crystal & symmetry & system & functional & remark & result & experiment \\
\hline
TlAgSnF6 & P312 & - & r2SCAN shifted to the HSE06 gap & - & direct absorption onset at α = 1 μm⁻¹ 5.27 eV; computed optical absorption onset relative to E$_{g}$ 0.63 eV; direct absorption onset at α = 10 μm⁻¹ 6.50 eV; 589 nm absorption coefficient due to k-conserving transitions 0.00 per μm; ideal solar cell efficiency η (thickness L = 0.5 μm, direct absorption) 0.0 % & - \\
Mn2TaAl & P4/mmm & - & r2SCAN+SOC & - & magnetocrystalline anisotropy K 9.51 MJ/m³; MCA energy 1.7 meV per magnetic atom; μ₀H_a 29 T; hardness parameter κ 4.15; BH_max limit 138 kJ/m³; spin part of the magnetisation 0.83 T & - \\
In1 Ru1 Sn2 & Cmcm & - & r²SCAN & - & bare intraband plasma frequency ħω_p 3.26 eV; lowest of the three principal unscreened plasma energies 2.35 eV; lowest plasmon energy 14.70 eV; solar absorptance of an opaque sample 48 %; T$_{lum}$ (film thickness 10 nm) 18 %; hyperbolic spectral bandwidth Δ(ħω) 0.00 eV & - \\
Cu3 O4 Sr1 & Cmmm & 300 K & r²SCAN & - & frequency at 50% cumulative lattice thermal conductivity for 100 nm grains 106 cm⁻¹; frequency at 90% cumulative lattice thermal conductivity for 100 nm grains 264 cm⁻¹ & - \\
Ge4 Ir3 La2 Mg1 & P-4m2 & - & r²SCAN & - & product of resistivity and electron mean free path along the least favourable axis 43.5 ×10⁻¹⁶ Ω m² & - \\
magnesia & - & - & PBEsol & - & ν$_{VRH}$ 0.186; polycrystalline longitudinal sound velocity 9.536 km/s; speed of sound (shear waves, polycrystal) 5.921 km/s; θ$_{D}$ from elastic constants 922.2 K & Poisson's ratio = 0.18 (298 K), longitudinal speed of sound = 9.71 km/s (Voigt-Reuss-Hill average of measured elastic constants), transverse speed of sound = 6.046 km/s (rock salt, 298 K, Hill average of single-crystal elastic constants, ultrasonic pulse), Debye temperature = 942 K (periclase) \\
calcium indium sulfide & Cccm & In$_\text{i}$ defect & r2SCAN with HSE06 band edges & further charges may be stable & 0–0 transition energy for electron capture starting from charge state +2 2.44 eV; relaxation energy E$_{rel}$ (electron capture, initial charge +2) 0.40 eV; mean phonon energy ħω for electron capture at q = +2 28 meV; lower-bound Huang-Rhys factor for capture of an electron by the defect with charge +2 14.2; classical barrier for nonradiative electron capture in the +2 charge state 2.59 eV; PL band maximum ħω_max for radiative capture of a CBM electron in charge state +2 2.04 eV & - \\
β-Ga2Se3 & Cc & Ni on Ga's site & the study of a defect (r2SCAN, against HSE06's band edges) & - & mid-gap defect formation energy in the most favourable chemical-potential limit 0.55 eV; formation energy of the defect on its preferred site (Fermi level at midgap, most favourable chemical potentials) 0.55 eV & - \\
2H-CuGaO2 & P63/mmc & holes & r2SCAN+SOC & The undoped crystal's own electrons and holes change the coefficient by 10 μV/K or more up to 10¹⁸ per cm³ at 900 K, and the second set's often at heavier doping and lower temperature too. Those values hang on the gap, and on giving electrons and holes the same relaxation time. r2SCAN usually makes a gap too narrow. HSE06 gives these bands a gap of 2.44 eV & highest power factor normalised by the relaxation time at room temperature 59 ×10¹⁰ W/(m K² s); highest power factor normalised by the relaxation time at 600 K 86 ×10¹⁰ W/(m K² s); highest power factor normalised by the relaxation time at 900 K 100 ×10¹⁰ W/(m K² s) & - \\
Ta & Im-3m & Ta migration by the vacancy mechanism, path: the easiest & r2SCAN on a learned potential's paths & - & migration energy 0.77 eV & - \\
hexagonal cadmium telluride(21-30) & - & top layer CdTe, then CdTe, from the bulk band edges & HSE06 & - & VBM depth below vacuum 5.7 eV & CdTe (F-43m): surface ionisation energy = 5.9 eV (photoemission threshold) \\
Ge2 Hf2 Ni4 Sc1 Si2 & Immm & - & r²SCAN & - & product of resistivity and electron mean free path along the least favourable axis 31.2 ×10⁻¹⁶ Ω m² & - \\
gallium(III) arsenide & - & (Cu$_\text{Ga}$–C$_\text{As}$) defect complex & r²SCAN & - & pairing energy for (C$_\text{As}$-Cu$_\text{Ga}$)′ from C$_\text{As}$′ + Cu$_\text{Ga}^{×}$ (positive means attraction) -0.38 eV; pairing energy for (C$_\text{As}$-Cu$_\text{Ga}$)′′ from C$_\text{As}$′ + Cu$_\text{Ga}$′ (positive means attraction) -0.55 eV; pairing energy for (C$_\text{As}$-Cu$_\text{Ga}$)′′′ from C$_\text{As}$′ + Cu$_\text{Ga}$′′ (positive means attraction) -0.82 eV & - \\
F7 Mo1 Tl4 & C2/m & - & r2SCAN+U & - & total magnetic moment per atom 0.0 μB/atom & - \\
Mg3 Ru2(310) & P4$_{1}$32 & - & r²SCAN & - & surface energy σ 1.5 J/m^2 & - \\
Ga2 Mo1 O5 & P-1 & - & r²SCAN & - & formation enthalpy -2.0 eV atom⁻¹ & - \\
CuSeO3 & C2/m & - & r2SCAN+rVV10 & - & in-plane electron effective mass 5.0 mₑ; electron effective mass for density of states calculations 7.2 mₑ; effective density of states at the conduction band edge at room temperature 4.8e+20 per cm³; energy separation to the next conduction band of the same spin 0.07 eV; effective mass (holes) 6.6 mₑ; in-plane effective mass of holes 4.8 mₑ & - \\
As1 Mn5 Rh6 & Immm & - & r²SCAN & - & plasma energy 3.34 eV; root-mean-square Fermi velocity 3.44 ×10⁵ m/s; ρ$_{0}$ × λ 17.1 ×10⁻¹⁶ Ω m²; lowest free-carrier plasma energy 2.83 eV; plasma frequency along the direction where it is highest 3.62 eV; ρ$_{0λ}$ along the best axis 15.4 ×10⁻¹⁶ Ω m² & - \\
ammonium tetrafluorogallate & I4/mcm & - & r2SCAN+rVV10 & - & occupation n_4p per Ga atom 0.6; VBM-referenced center of mass of the occupied Ga 4p partial DOS -2.94 eV; occupation n_2p per F atom 5.7; VBM-referenced center of mass of the occupied F 2p partial DOS -1.30 eV & - \\
orthorhombic gallium ferrite & - & - & HSE06 & - & ion-clamped dielectric constant 4.61; optical index n 2.15; Δn 0.070; normal-incidence reflectance below the band gap 0.133; high-frequency polarizability α$_{∞}$ 6.82 Å³ per formula unit & - \\
Mo1 Ta2 W2 & I4mm & - & SevenNet-l3i5 (machine-learned potential) & - & lowest optical phonon frequency at Γ (imaginary shown as negative) 83.12 cm⁻¹ & - \\
MgB9N & R-3m & electrons & r2SCAN+SOC & - & absolute Seebeck coefficient S(T = 900 K) at doping level N = 1e+18 cm⁻³ -647 μV/K; absolute Seebeck coefficient S(T = 900 K) at doping level N = 1e+19 cm⁻³ -450 μV/K; absolute Seebeck coefficient S(T = 900 K) at doping level N = 1e+20 cm⁻³ -259 μV/K; absolute Seebeck coefficient S(T = 900 K) at doping level N = 1e+21 cm⁻³ -110 μV/K & - \\
In1 Ni1 Sn1 & Ima2 & - & r2SCAN+rVV10 & doubtful: the cell and its end members may not have kept one structure & E$_{mix}$ (ref. NiIn$_{2}$ and NiSn$_{2}$, both I4/mcm) -27.52 meV per atom & - \\
Y6CrSi2S14 & P1 & - & r²SCAN & - & electron effective mass for density of states calculations 2.8 mₑ; effective density of states at the conduction band edge at room temperature 1.2e+20 per cm³; energy separation to the next conduction band of the same spin 0.03 eV; effective mass (holes) 14 mₑ; hole DOS mass m$_{dh}$ 8.6 mₑ; N$_{v}$ at room temperature 6.3e+20 per cm³ & - \\